r²SCAN+rVV10 gives C₈H₈Cl₂N₄ (space group No. 2) a calculated least direct gap of 3.35 eV.
r2SCAN meta-GGA predicts that Ba₂SrGe₂ (space group No. 71) has a mean Bader basin volume (Ba) of 32.3 Å³, a mean Bader basin volume (Sr) of 24.8 Å³ and a mean Bader basin volume (Ge) of 43.9 Å³.
HSE06+BSE gives GeTiO₃ (space group No. 99) (at 12 GPa) a binding energy of the lowest direct exciton of 0.323 eV and a refractive index at 589 nm with excitons of 2.692.
r²SCAN+rVV10 predicts that ordered Na₁.₅Li₀.₅USe₃ (space group No. 12) has a magnetic moment of 0.33 μB per atom.
HSE06 hybrid DFT gives Cs₃TlCa₂Br₉ (space group No. 164) a sizes of the largest moments within atomic spheres (Tl) of 0.29 μB.
PET-OMAD-S (machine-learned potential) gives PbSnO₃ (space group No. 62) (at 6 GPa) a volume of 13.0 Å³ per atom. Experiment gives PbSnO3 (Fd-3m) at ambient pressure a volume of 15.39 Å³/atom (diffraction).
r2SCAN meta-GGA predicts that the 119Sn Mössbauer parameters of CuSnSeF (space group No. 129) has an isomer shift against CaSnO3 or SnO2 (Sn) of 4.25 mm/s, a quadrupole splitting (Sn) of -0.34 mm/s, a field gradient Vzz (Sn) of 4.07 ×10²¹ V/m² and a field gradient's asymmetry (Sn) of 0.00.
r²SCAN with HSE06 band edges predicts that Sr-site Li in Sr₆Y₂Ga₄O₁₅ (space group No. 5) (site 2a at 0 0 0, in the growth that favours it most) (remark: further charges may be stable) has a formation energy with Fermi level at valence band top (charge +1) of 2.03 eV, a formation energy with Fermi level at valence band top (charge 0) of 1.82 eV and a formation energy with Fermi level at valence band top (charge -1) of 3.15 eV.